{"formula": "NaMnBi", "sg": "P4/nmm", "case": "under biaxial strain of +1.5% in the (110) plane, other dimensions fixed", "experiment": "unstrained NaMnBi (P4/nmm): ordered moment = 4.5 μB (for Mn, give or take 0.1, at 16 K, by neutron diffraction)", "xc": "DFT (LDA)", "hole conductivity effective mass (directional harmonic mean) [m_e]": 0.231, "max. atomic spin moment ms [μB]": 3.748}
{"formula": "SrIr2P2", "sg": "P3121", "xc": "DFT-r2SCAN", "density [g/cm3]": 9.55, "ΔE vs. competing phases [meV/atom]": -101, "cohesive energy per atom [eV/atom]": 5.59}
{"formula": "Pt7Li", "sg": "Fm-3m", "xc": "DFT-PBEsol", "ρ(300 K) [μΩ-cm]": 9.6}
{"formula": "Mg3NiO4", "sg": "Pm-3m", "xc": "r2SCAN+U", "density [g/cm3]": 4.38, "ΔE vs. competing phases [meV/atom]": -6}
{"formula": "Rb2MnPdF6", "sg": "P4/mmm", "xc": "r2SCAN+U fit to orders", "mean-field Néel temperature T_N from energy mapping [K]": 1121}
{"formula": "Ba2CuFeO5", "sg": "Pmmm", "case": "neutral O vacancy, oxygen chemical potential at its upper limit", "xc": "r2SCAN+U", "E_f [eV]": 1.10}
{"formula": "GaP", "experiment": "volume = 20.24 Å³/atom (diffraction)", "xc": "DFT-PBE", "volume [Å³ per atom]": 20.9}
{"formula": "Sc2SnN", "sg": "P63/mmc", "xc": "DFT-r2SCAN", "density [g/cm3]": 5.46, "ΔE vs. competing phases [meV/atom]": 30, "cohesive energy per atom [eV/atom]": 5.43, "density of states at the Fermi level [per eV per atom]": 0.29}
{"formula": "Ba2CuMoO6", "sg": "I4/mmm", "xc": "DFT-r2SCAN", "density [g/cm3]": 6.58, "cohesive energy per atom [eV/atom]": 5.45}
{"formula": "RuPdSi2", "sg": "P4/mmm", "xc": "DFT-PBEsol", "bulk elastic modulus [GPa]": 218}
{"formula": "ScIrTe", "sg": "F-43m", "xc": "DFT-HSE06", "computed smallest valence-to-conduction band separation at the same k-point [eV]": 0.12}
{"formula": "SrBe2P2", "sg": "I4/mmm", "xc": "DFT-r2SCAN", "computed smallest valence-to-conduction band separation at the same k-point [eV]": 1.15}
{"formula": "ThTe2", "sg": "Pnma", "xc": "r2SCAN+rVV10", "formation energy per atom [eV/atom]": -1.43}
{"formula": "UMnSbN", "sg": "P4/nmm", "case": "compare: mixture", "xc": "DFT (LDA)", "LDA equilibrium volume [Å³ per atom]": 16.14, "LDA-calculated formation enthalpy ΔHf at 0 K [eV/atom]": -0.657, "largest atomic magnetic moment in the local density approximation [μB]": 2.32}
{"formula": "SmBi2O4I", "sg": "P4/mmm", "xc": "r2SCAN+rVV10", "remark": "4f moments left out", "net magnetic moment μ [μ_B/atom]": 0.00}
{"formula": "GdLuO3", "sg": "Pnma", "xc": "DFT-r2SCAN", "density [g/cm3]": 9.19, "ΔE vs. competing phases [meV/atom]": 46, "cohesive energy per atom [eV/atom]": 7.12}
{"formula": "MnNi2", "sg": "Fd-3m", "xc": "DFT-PBE", "net magnetic moment μ [μ_B/atom]": 0.00}
{"formula": "L12 ScAl3", "case": "at a pressure of 5 GPa", "xc": "DFT-r2SCAN", "ρ(300 K) [μΩ-cm]": 5.2}
{"formula": "NaTlO2", "sg": "R-3m", "xc": "DFT-r2SCAN", "computed direct band gap [eV]": 1.151}
{"formula": "Ti2PbBiO6", "sg": "R3", "case": "sheet, 2-layer-thick film", "xc": "rVV10", "energy of cleavage [J m-2]": 0.40}
{"formula": "LiTbW2O8", "sg": "P1", "xc": "DFT-r2SCAN", "formation energy per atom [eV/atom]": -2.74}
{"formula": "SrFeF4", "sg": "I4/mcm", "xc": "r2SCAN+U", "net magnetic moment μ [μ_B/atom]": 0.00}
{"formula": "InAl2As3", "sg": "P3m1", "xc": "DFT-PBEsol", "hole conductivity effective mass (directional harmonic mean) [m_e]": 0.157}
{"formula": "MnPd2F6", "sg": "P42/mnm", "xc": "DFT-r2SCAN", "density [g/cm3]": 5.18, "ΔE vs. competing phases [meV/atom]": 55, "cohesive energy per atom [eV/atom]": 3.77}
{"formula": "TbAu3Cd3", "sg": "Fmm2", "xc": "DFT-r2SCAN", "volume [Å³ per atom]": 20.3}
{"formula": "SrCu", "sg": "P63/mmc", "xc": "vdW-DF-cx", "net magnetic moment μ [μ_B/atom]": 0.00}
{"formula": "Li2Fe3VO8", "sg": "Imm2", "xc": "DFT-HSE06", "net magnetic moment μ [μ_B/atom]": 0.36}
{"formula": "CuRhAl2", "sg": "P4/mmm", "xc": "DFT-PBEsol", "density [g/cm3]": 7.006, "average nearest-neighbor distance [Å]": 2.570, "a [Å]": 4.206, "lattice parameter c [Å]": 2.954, "mean bond length between the Cu site and its 8 nearest neighbours [Å]": 2.570}
{"formula": "MnFeSe2", "sg": "Ibam", "xc": "DFT-r2SCAN", "formation energy per atom [eV/atom]": -0.61}
{"formula": "LiNiO2", "sg": "C2", "xc": "r2SCAN+U", "net magnetic moment μ [μ_B/atom]": 0.00}
{"formula": "Na2FeAlO4", "sg": "Pc", "xc": "DFT-PBE", "volume [Å³ per atom]": 13.4}
{"formula": "wurtzite CdS", "sg": "P63mc", "case": "at a pressure of 1 GPa", "experiment": "CdS (P63mc) at ambient pressure: a = 4.137, c = 6.716 Å (300 K), density = 4.82 g/cm³ (300 K)", "xc": "DFT-PBEsol", "a [Å]": 4.109, "lattice parameter c [Å]": 6.688, "density [g/cm3]": 4.906, "average nearest-neighbor distance [Å]": 2.512, "shortest S–neighbor distance in the first coordination shell [Å]": 2.512, "longest S bond length in the first coordination shell [Å]": 2.518}